DFT-PBEsol run on Co2 Mn9 Pt1 (P-3m1) finished: volumetric mass density = 10.46 g/cm^3, average nearest-neighbor distance ⟨d_NN⟩ = 2.389 Å, unit-cell parameter a = 4.957 Å, c = 6.026 Å, average bond length from Co to its 12 closest atoms = 2.454 Å, average bond length from Pt to its 12 closest atoms = 2.512 Å
DFT-r2SCAN run on Ag4 Sb1 (I4/m) finished: Fermi-level DOS projected onto Ag 4d orbitals (per eV per Ag atom) = 0.045, Fermi-level DOS projected onto Sb 5s orbitals (per eV per Sb atom) = 0.076, Fermi-level DOS projected onto Sb 5p orbitals (per eV per Sb atom) = 0.52
r2SCAN with HSE06 band edges run on Zn8Se7S (F-43m), Fe on Zn's site, site 16e at 0.62 0.62 0.62 finished: (+1/0) defect level above the top of the valence band = 0.71 eV, donor ionization energy (+1/0) = 1.76 eV, acceptor ionization energy (0/−1) = 2.37 eV, (0/−1) defect level below the bottom of the conduction band = 0.10 eV
DFT-r2SCAN run on MgZn2-type TiZn2 finished: C_abs/V of a small sphere in water (400–700 nm) = 18 μm²/μm³, C_abs/V of a small sphere in water (700–1350 nm) = 4.8 μm²/μm³
DFT-PBEsol run on ZrRu2In (Fm-3m) finished: formation energy per atom = -0.4 eV atom⁻¹
DFT-PBEsol run on Mo1 Nb1 Ru4 (P-6m2) (remark: doubtful: the average over energy may be far from the value at the Fermi level itself, and can even change the other way) finished: DOS near E_F (about ±0.2 eV) = 0.465 states/eV per atom
DFT-r2SCAN run on Au6 Bi1 Sn1 (Pmm2), 119Sn nuclear gamma resonance (NGR) spectrum finished: Sn IS vs. CaSnO3 or SnO2 = 2.64 mm/s, electric quadrupole splitting at the tin nucleus = 0.69 mm/s, Sn-site V_zz = -8.30 ×10²¹ V/m², (V_xx − V_yy)/V_zz at the Sn site = 0.15
DFT-r2SCAN run on elemental magnesium (I4/mmm) finished: atomic volume = 23 Å^3/atom [lab value: Mg (P63/mmc): volume = 23.24 Å³/atom (diffraction)]
PBEsol+SOC run on Fe1 Ni2 Te4 (C2/m), +3% equibiaxial strain in (001), other strain components zero finished: net magnetic moment μ = 0.3 μ_B/atom
HSE06 with spin–orbit coupling run on BaBiVO5 (P-1), holes finished: peak τ-scaled power factor σS²/τ at 300 K = 7.1 ×10¹⁰ W/(m K² s), peak τ-scaled power factor σS²/τ at 600 K = 15 ×10¹⁰ W/(m K² s), peak τ-scaled power factor σS²/τ at 900 K = 18 ×10¹⁰ W/(m K² s)
r2SCAN+rVV10 with HSE06 band edges run on In6 Se7 (P21/m), I_Se center, 2e (0.16, 0.25, 0.49), under optimal growth conditions for forming this defect (remark: further charges may be stable) finished: ΔH_f (E_F = E_VBM + E_g/2) = 0.82 eV
DFT-r2SCAN run on Ag2 Ca1 Sr2 (P4/mbm) finished: reflectivity at 450 nm = 61 %, reflectivity at 550 nm = 63 %, reflectivity at 633 nm = 72 %, reflectivity at 650 nm = 73 %
DFT-r2SCAN run on Zr5Zn4Si4 (I4/m) finished: elastic constant C11 = 209 GPa, elastic constant C12 = 103 GPa, elastic constant C13 = 79.0 GPa, elastic constant C33 = 214 GPa, elastic constant C44 = 89.4 GPa, elastic constant C66 = 79.3 GPa
r2SCAN shifted to the HSE06 gap run on As1 Nd1 O1 Zn1 (P4/nmm) finished: static index of refraction (electronic only) = 2.95, clamped-ion dielectric permittivity ε(∞) = 8.69, 589 nm refractive index = 3.26, birefringence Δn at long wavelengths = 0.191, birefringence Δn at 589 nm = 0.301, E_onset (direct absorption, α = 1/μm) = 2.83 eV
DFT-HSE06 run on Br1 Cl1 Te2 (C2/m) finished: theoretical min. direct gap = 1.51 eV, theoretical E_g (with SOC) = 1.32 eV, theoretical min. direct gap (incl. SOC) = 1.32 eV
r2SCAN+rVV10 run on YGaH2 (Cmcm) finished: ω_p,a = 6.22 eV, Drude plasma frequency for E ∥ b = 3.02 eV, plasma frequency along the c axis = 3.57 eV, highest Drude plasma frequency along any direction = 6.22 eV